Calculated properties

- MgV₃O₄ [#12]: r2SCAN+U average volume per atom 9.9 Å³/atom
- Tl₂ScInCl₆ [#225]: r2SCAN average volume per atom 31.9 Å³/atom
- Nb₂Pd₂In [#127]: r2SCAN average volume per atom 17.7 Å³/atom
- Ba₂Fe₂O₅ [#74]: r2SCAN+U average volume per atom 14.7 Å³/atom
- Mn2NiPd [P4/mmm]: PBE average volume per atom 13.2 Å³/atom
- BaPaNbO₆ [#188]: r2SCAN average volume per atom 17.2 Å³/atom
- K3VO4 [I-42m]: r2SCAN average volume per atom 20.1 Å³/atom [measured: volume = 17.82 Å³/atom (diffraction)]
- PaSb [#225]: r2SCAN average volume per atom 29.3 Å³/atom
- MgBe2P2 [P-3m1]: PBEsol average volume per atom 14.1 Å³/atom
- Pb₂PtI₆ [#2]: r2SCAN+rVV10 average volume per atom 40.3 Å³/atom
- rhombohedral Ni₃S₂: PBEsol average volume per atom 12.9 Å³/atom [measured: volume = 13.60 Å³/atom (diffraction)]
- HfRe₂B₂C [#123]: r2SCAN average volume per atom 11.9 Å³/atom